Calculated properties

When the Re-Os-Ir compound ReOs8Ir (space group R3m) is calculated with r2SCAN meta-GGA, the shear modulus μ is 260 GPa and the E is 648 GPa.
We ran GGA-PBE on ZrGa (space group I41/amd) and found that its shear modulus μ is 74 GPa and its E is 183 GPa.
We ran diffusion Monte Carlo on cohesion (with LDA's fixed nodes) on potassium perchlorate (space group Pnma) and found that its E_coh (DMC) is 2.77 eV atom⁻¹.
When the sodium calcium scandium sulfide NaCa3ScS5 (space group Cm) is calculated with r2SCAN+rVV10, the enthalpy of formation is -2.3 eV atom⁻¹.
We ran PET-OMat-S (machine-learned potential) on zincblende zinc sulfide and found that its atomic volume is 20 Å³ per atom. In the lab, it shows a volume of 19.84 Å³/atom (diffraction).
When BeCdSSe (space group P3m1) is calculated with HSE06@PBE, the theoretical energy gap is 2.0 eV.
We ran DFT-LDA on a Si-for-N substitution (site 3 of 5) in yttrium scandium indium nitride Y2Sc2InN5 (space group R3m) (1 in 15) (remark: doubtful) and found that its total spin magnetic moment of the cell is 0.000 μB and its maximum site-projected spin moment is 0.000 μB.
When the Li-Pd-In compound LiPdIn2 (space group Fm-3m) is calculated with PET-OMAD-S (machine-learned potential), the polycrystalline P-wave velocity is 3.694 km/s, the isotropic aggregate V_S is 1.769 km/s and the elastic-constant Debye temperature T_D is 229.1 K.
We ran PET-OMat-S+D3(BJ) (machine-learned potential) on a Sb-for-Se substitution (site 1 of 4) in Mo4Se4TeS3 (space group Cm) (1 in 8) and found that its substitutional energy is 1.6 eV.
We ran DFT-LDA on the sodium indium sulfide NaInS2 (space group R-3m) and found that its lowest Γ-point phonon frequency excluding acoustic modes (imaginary reported as negative) is 129.5 1/cm.
We ran GGA-PBEsol on the (0001) face of Fe-Sn compound Fe3Sn (space group P6_3/mmc) (6.4 Å film) and found that its work function Φ is 4.7 eV.
We ran r2SCAN+rVV10 on YBi2O3Cl3 (space group P2_1/m) and found that its E_compound − E_competing phases is -14 meV/atom.
We ran GGA-PBEsol on TiSi2C3 (space group I-4m2) and found that its enthalpy of formation is -0.1 eV atom⁻¹.
We ran r2SCAN meta-GGA on the chromium iron tin germanide CrFe2SnGe2 (space group Amm2) and found that its crystallographic density D_x is 7.31 g/cm3, its E_compound − E_competing phases is 104 meV/atom, its cohesion energy is 3.91 eV atom⁻¹ and its Fermi-level density of states is 0.39 per eV per atom.
When Au2AgSn (space group P-6m2) is calculated with MACE-MPA-0 (machine-learned potential), the lowest Γ-point phonon frequency excluding acoustic modes (imaginary reported as negative) is 63.92 1/cm.
When bismuth oxyiodate (space group P2_1) is calculated with r2SCAN with spin-orbit coupling, the valley splitting at the valence band maximum (r2SCAN) is 0.000 meV.
When nickel oxide (space group P6_3/mmc) (transition: Néel) is calculated with r2SCAN+U fit to orders, Monte Carlo, the antiferromagnetic ordering temperature T_N by total-energy mapping is 339 K. Experimentally, NiO (NaCl type, Fm-3m) has a Néel temperature of 525 K.
We ran GGA-PBE on a 2D form of niobium diselenide and found that its work function Φ is 4.9 eV.
We ran MACE-MPA-0 (machine-learned potential) on the Pd-Cu-Sn compound Pd3Cu3Sn2 (space group P-6m2) (remark: without LO-TO splitting) and found that its highest phonon wavenumber at q = 0 (without LO–TO splitting) is 187 1/cm.
We ran a learned potential, quasi-harmonic to first order, on a structure that the potential relaxed and DFT didn't on Na2MnTeO6 (space group R3) and found that its orientationally averaged coefficient of linear thermal expansion α at room temperature from a machine-learned interatomic potential is 11.7 ppm/°C, its average Grüneisen parameter at room temperature from a machine-learning potential is 1.10, its α_V K_T (300 K, ML potential) is 2.83 MPa/K, its lattice thermal expansion coefficient (1/a)(da/dT) at room temperature with an ML potential is 6.9 ppm/°C, its MLIP-predicted axial thermal expansion coefficient α_b at room temperature is 6.9 ppm/°C and its α_c (300 K, MLIP) is 21.4 ppm/°C.
When Mn2ScNbO6 (space group R3) is calculated with r2SCAN meta-GGA, the magnetic moment per atom is 0.0 μ_B/atom.
When the francium cesium tin iodide FrCsSn2I6 (space group Fm-3m) is calculated with r2SCAN+rVV10, the magnetic moment per atom is 0.0 μ_B/atom.
When Sr2LuSbO6 (space group Fm-3m) is calculated with r2SCAN meta-GGA, the enthalpy of formation is -2.9 eV atom⁻¹.
When the zirconium tungsten carbide ZrWC2 (space group P-6m2) is calculated with DFT-LDA (remark: doubtful: it includes the strain energy of another functional's geometry), the enthalpy of formation is -0.5 eV atom⁻¹.